First-principles data

With DFT-PBEsol, we obtain for 2H-CuAlO2 (space group P6_3/mmc) ((10-10) in-plane biaxial strain of +0.8%) a min. optical phonon freq. at Γ (imag. as negative) of 78.48 cm-1.
Calculations on Na4Ag (space group I4_1/a) with DFT (r2SCAN) yield an electron population outside the atomic regions per formula unit of 0.51.
Calculations on Ge4SSe3 (space group P2_1/m) with hybrid DFT (HSE06) (remark: doubtful: it includes the strain energy of another functional's geometry) yield a formation enthalpy of -0.19 eV per atom.
Calculations on FeOsO4 (space group P2_12_12) (double counting: following, kelvin: 600) with PBEsol+DMFT at 600 K, paramagnetic yield a DMFT gap in the paramagnetic phase of 0.0 eV, a largest long-lived local moment along one axis in paramagnetic DMFT of 4.57 μ_B and a maximum root-mean-square z component of the instantaneous local moment in DMFT of 4.62 μ_B.
Calculations on Ti2TaW3 (space group P3m1) with DFT-PBEsol yield a resistivity–mean free path product in the basal plane of 8.009 10⁻¹⁶ Ω m², a bulk resistivity × MFP, c direction of 8.113 10⁻¹⁶ Ω m², a Poisson's ratio (Voigt–Reuss–Hill average) of 0.342, a longitudinal sound velocity vl (polycrystalline) of 4.792 km s⁻¹, a polycrystalline shear wave velocity of 2.349 km s⁻¹ and a Debye temperature (elastic) of 311.8 K.
Calculations on CsRb5Bi2 (space group P3m1) with r2SCAN+rVV10 yield an energy separation between the two highest valence bands of 0.05 eV.
Calculations on a single Al ↔ Zn site swap in ErZn11Al (space group C2/m) (charge: 0) with DFT (r2SCAN) yield an E_f (close antisite pair) of -0.10 eV.
Calculations on Sc3PTe (space group P21/m) with DFT (r2SCAN) yield a net magnetization of 0.00 Bohr magnetons per atom.
Calculations on antiperovskite La3PbC with PBEsol with spin–orbit coupling yield an electron–phonon coupling constant λ of 0.73, a partial λ of the lowest three phonon branches relative to λ_tot of 23 %, a superconducting transition temperature of 3.8 K, a superconducting critical temperature Tc (anisotropic calculation) of 14 K, a McMillan superconducting critical temperature of 4.5 K and a superconducting transition temperature from the Allen–Dynes formula of 4.7 K.
Calculations on free holes in 4H-SiC with HSE06 with spin–orbit coupling yield a Seebeck coefficient at 300 K and a carrier concentration of 1e+18 cm⁻³ of 603 μV/K, a Seebeck coefficient at 300 K and a carrier concentration of 1e+19 cm⁻³ of 405 μV/K, a Seebeck coefficient at 300 K and a carrier concentration of 1e+20 cm⁻³ of 214 μV/K and a Seebeck coefficient at 300 K and a carrier concentration of 1e+21 cm⁻³ of 67 μV/K.
With r2SCAN+rVV10, we obtain for TeO2(110)/AlP(111)A a work per unit area to separate the interface into two free surfaces of 1.34 J m-2, a minimum distance across the interface d_min of 1.70 Å and an interface dipole of -0.50 eV.
With r2SCAN with HSE06 band edges, we obtain for interstitial As in InAl3As4 (space group P-43m) (remark: further charges may be stable) a zero-phonon transition energy for hole capture by the q = -1 defect of 1.21 eV, a reorganization energy for hole capture by the q = -1 defect of 0.20 eV, a mean energy of the phonons coupled to hole capture by a centre of charge -1 of 31 meV, a lower bound on the electron–phonon coupling strength (Huang–Rhys S) for hole capture at defect charge -1 of 6.5, a classical activation barrier to radiationless hole capture at a centre of charge -1 of 1.25 eV and an emission maximum assuming radiative hole capture by a center of charge -1 of 1.01 eV.
Calculations on K2LiMoCl6 (space group R-3m) with r2SCAN+U+rVV10 shifted to the HSE06 gap yield an index of refraction at 589 nm for light polarized perpendicular to the c-axis of 1.85 and an index of refraction along c at a wavelength of 589 nm of 1.86.
Calculations on Y8CAs3Se4 (space group R-3m) with DFT (r2SCAN) yield an unscreened intraband plasma energy of 3.90 eV, a minimum Drude plasma frequency over polarization directions of 3.62 eV, a lowest plasmon excitation energy of 1.48 eV, a width Δ(ħω) of the transparency band above the plasmon of 0.00 eV, a total solar absorptance of an opaque surface of 63 % and a light transmittance τv of a 10 nm layer of 60 %.
Calculations on the Ga(010)/1L GaSe junction with r2SCAN+rVV10 yield an unrelaxed work of separation W_sep of 0.292 J m-2, an interfacial spacing of 3.228 Å and a WF of the contact of 4.755 eV.
With SevenNet-l3i5 (machine-learned potential), we obtain for PdHg (space group P2_13) a mean atomic volume of 18.9 Å³/atom. As measured, PdHg (P4/mmm) has a volume of 16.91 Å³/atom (diffraction).